Computed values

Al2C2Ca in P-3m1 by r2SCAN -> Al–C nearest-neighbor distance 2.05 Å, Ca–C nearest-neighbor distance 2.69 Å
Mo2O8RbTb in C2/c by the study of doping limits (r²SCAN, against HSE06's band edges) -> n-type Fermi-level pinning position below the conduction band edge 0.17 eV, p-type Fermi level limit above E_v 1.68 eV
SrCu2Sn2 in C2/m by r2SCAN -> number of electrons in occupied 3d states per Cu atom 9.8, barycentre of the filled part of the Cu 3d band referenced to the Fermi energy -3.16 eV, number of electrons in occupied 5s states per Sn atom 1.6, barycentre of the filled part of the Sn 5s band referenced to the Fermi energy -7.27 eV, number of electrons in occupied 5p states per Sn atom 3.3, barycentre of the filled part of the Sn 5p band referenced to the Fermi energy -2.57 eV
AuMn2 in I4/mmm by r2SCAN -> ε″ (interband, 3 eV) 13, ε″ (interband, 5 eV) 6.1
Ni0.492Pd0.508 in Fm-3m, random alloy by r2SCAN -> site-averaged size of the atomic-sphere spin moment on palladium 0.26 Bohr magnetons, site-averaged size of the atomic-sphere spin moment on nickel 1.00 Bohr magnetons
TaMoS2Se2 in P3m1, neutral Mo interstitial, 36-atom cell, from the pure elements by r²SCAN+rVV10 (remark: doubtful: the cells may differ in a second way, such as a distortion that only some of them made, so their differences needn't come from the stated change) -> E_form 2.76 eV
NbRuTi4 in C2/m by r2SCAN -> plasma frequency 3.66 eV, rms Fermi velocity ⟨v_F²⟩^(1/2) 2.71 ×10⁵ m/s, ρλ 11.0 ×10⁻¹⁶ Ω m², smallest intraband plasma frequency 2.84 eV, highest plasma frequency ω_p in any direction 4.44 eV, ρλ along the most favorable axis 7.49 ×10⁻¹⁶ Ω m²
Ag3La2Pt4Zn in C222 by r²SCAN+D3(BJ) -> density of states within about 0.4 eV of the Fermi energy 0.364 states/eV per atom, formation energy referenced to the I4/mmm phases of LaPt2Zn2 and LaPt2Ag2 5.135 meV/atom
In5Sr3 in Cmcm by HSE06 with spin–orbit coupling -> c-axis Seebeck coefficient α_c (undoped, T = 300 K) 12 μV K⁻¹, c-axis Seebeck coefficient α_c (undoped, T = 600 K) 25 μV K⁻¹, c-axis Seebeck coefficient α_c (undoped, T = 900 K) 35 μV K⁻¹
tin hexathiohypodiphosphate in R-3, mobile electrons by r²SCAN with spin–orbit coupling -> largest ratio of power factor to scattering time at 300 K 20 ×10¹⁰ W/(m K² s), largest ratio of power factor to scattering time at 600 K 41 ×10¹⁰ W/(m K² s), largest ratio of power factor to scattering time at 900 K 55 ×10¹⁰ W/(m K² s)
CFeGaLa2 in P4/mmm by vdW-DF2 -> net spin moment 0.13 μ_B/atom
CuKTb2Te4 in Cmcm by HSE06 -> HSE06 maximum zone-center phonon frequency without the non-analytical term correction 161 cm^-1, HSE06 differential Raman cross section per unit volume of the most intense peak above 50 cm⁻¹ 480.9 10⁻⁹ per cm and steradian, sum of HSE06 scattering efficiencies of all Raman peaks above 50 cm⁻¹ excluding longitudinal optical phonons 2152.2 10⁻⁹ per cm and steradian, strongest-peak-to-total Raman area ratio A_peak/A_total (HSE06) 22 %
Ag2In in Cmcm by r2SCAN -> ε″ (interband, 3 eV) 9.8, ε″ (interband, 5 eV) 2.8
NbGa3 in I4/mmm by r2SCAN -> ħω_p,a 2.1 eV, plasma energy along the c axis 2.2 eV
B6Ir12Y in R-3m by r2SCAN -> ε″ (interband, 3 eV) 18, ε″ (interband, 5 eV) 9.9
AuMgZnZr in F-43m by r2SCAN -> plasma frequency 4.91 eV, rms Fermi velocity ⟨v_F²⟩^(1/2) 6.66 ×10⁵ m/s, ρλ 13.8 ×10⁻¹⁶ Ω m²
aluminum orthoniobate in P2_12_12 by PBEsol -> polycrystalline shear wave velocity 4.542 km s⁻¹, Debye characteristic temperature from elastic data 696.8 K
C2HfSb2Zr3 in P3m1 by r2SCAN -> mean Bader basin volume V_Bader of Hf 13.5 Å^3, mean Bader basin volume V_Bader of Zr 13.8 Å^3, mean Bader basin volume V_Bader of C 15.3 Å^3, mean Bader basin volume V_Bader of Sb 28.6 Å^3
lanthanum aluminium oxide in P-1 by HSE06 -> calculated electronic band gap 6.01 eV [measured: LaAlO3 (R-3c): band gap = 5.6 eV (single crystal, optical measurement)]
HfN2O8Sr in P-3 by HSE06+BSE -> electron–hole binding energy of the lowest direct excitonic state 1.232 eV, E_X (lowest bright state) 4.911 eV, refractive index at 589 nm including excitonic effects 1.914
ZnGeO3 in C2/c by r2SCAN -> mass-specific isochoric heat capacity at 298 K 0.500 J/(g K)
a-SiO2/largely crystalline HfO2 with a layer of (Ga,La)O_x, Ga:La = 75:25 by r²SCAN with HSE06's opening (remark: a learned potential made the glass) -> calculated slab bandgap 4.977 eV
Br3MnTl in Pnma by r²SCAN+U+rVV10 -> average net Bader charge per Tl atom 0.70 e, average net Bader charge per Mn atom 1.35 e, average net Bader charge per Br atom -0.68 e
AlInP2 in P3m1, under an applied pressure of 4 GPa by PBEsol (remark: without LO-TO splitting) -> highest Γ-point phonon frequency 437 cm^-1
Ag3P2S8Y in C2/c by r2SCAN -> effective mass of holes at 9° to the c-axis 2.8 mₑ, valence-band hole effective mass at an angle of 9° to the reciprocal axis a* 3.4 mₑ, hole effective mass along [010] 12 mₑ
CuZn in P-6m2 by HSE03 -> calculated electronic band gap 0.00 eV [measured: CuZn (Pm-3m): band gap = 0 eV (metallic, no gap)]
LaSnY2 in Cmcm by r2SCAN -> unsigned on-site spin magnetic moment (La, w/ SOC) 0.26 Bohr magnetons, total m_s (with SOC) 1.02 μB per formula unit
As2Ru3Sc3Si in P-62m by r2SCAN -> reflection dip wavelength λ_dip 460 nm, R at the reflectance dip 46 %
BaCuP in P6_3/mmc by r2SCAN -> volume-specific absorption cross-section σ_abs/V of a small sphere in H₂O (400–700 nm) 13 μm²/μm³, volume-specific absorption cross-section σ_abs/V of a small sphere in H₂O (700–1350 nm) 1.0 μm²/μm³
O3PbV in P4mm, 300 K by r²SCAN+U -> frequency at which the normalised accumulated lattice thermal conductivity for 100 nm crystallites reaches 50% 62 cm^-1, frequency at which the normalised accumulated lattice thermal conductivity for 100 nm crystallites reaches 90% 331 cm^-1
CrH4Li in I4_1/amd by HSE06 -> calculated E_g (one spin channel) 0.68 eV
Ga2In3N8Sc3 in P2/m by r2SCAN -> calculated largest E_g near the Fermi energy 1.747 eV, calculated energy separation between the highest filled and lowest empty states 1.747 eV